First-principles data

At the the RPA on the volume (on PBEsol's orbitals) level, B2Cu2S5Zn in C2221 shows a RPA equilibrium volume of 15.15 Å³ per atom.

At the the RPA on the volume (on PBEsol's orbitals) level, AgBiFr2 in Cmcm shows a RPA equilibrium volume of 44.27 Å³ per atom.

According to the RPA on the volume (on PBEsol's orbitals), BeN2Ti in P3m1 has a RPA equilibrium volume of 8.86 Å³ per atom.

According to the RPA on the volume (on PBEsol's orbitals), sulvanite copper niobium sulfide in P-43m has a RPA equilibrium volume of 20.64 Å³ per atom. In the lab, it shows a volume of 20.80 Å³/atom (294 K, diffraction).

At the the RPA on the volume (on PBEsol's orbitals) level, Mg4P2Te in Fd-3m shows a RPA equilibrium volume of 24.45 Å³ per atom.

At the the RPA on the volume (on PBEsol's orbitals) level, Li3SbO4 in C2/c shows a RPA equilibrium volume of 9.55 Å³ per atom. Experiment gives Li3SbO4 (P2/c) a volume of 9.49 Å³/atom (293 K, diffraction).

At the the RPA on the volume (on PBEsol's orbitals) level, hexagonal magnesium boron nitride shows a RPA equilibrium volume of 12.46 Å³ per atom. In the lab, it shows a volume of 12.46 Å³/atom (diffraction).

According to the RPA on the volume (on PBEsol's orbitals), Cs2Po in P-62m has a RPA equilibrium volume of 54.33 Å³ per atom.

According to the RPA on the volume (on PBEsol's orbitals), FrCs4AgBi2 in R-3m has a RPA equilibrium volume of 46.97 Å³ per atom.

At the the RPA on the volume (on PBEsol's orbitals) level, Cl2KRb in R-3m shows a RPA equilibrium volume of 32.72 Å³ per atom.

According to the RPA on the volume (on PBEsol's orbitals), lithium hexatitanate (Li2Ti6O13) in C2/m has a RPA equilibrium volume of 12.48 Å³ per atom. In the lab, it shows a volume of 12.32 Å³/atom (diffraction).

According to the RPA on the volume (on PBEsol's orbitals), sodium metavanadate (NaVO3) in R3c has a RPA equilibrium volume of 10.95 Å³ per atom. In the lab, NaVO3 (Cc) shows a volume of 13.74 Å³/atom (diffraction).

According to the RPA on the volume (on PBEsol's orbitals), Cl4Cs2I2Pd in I4/mmm has a RPA equilibrium volume of 32.42 Å³ per atom. In the lab, Cl4Cs2I2Pd (I4/mmm) shows a volume of 33.15 Å³/atom (diffraction).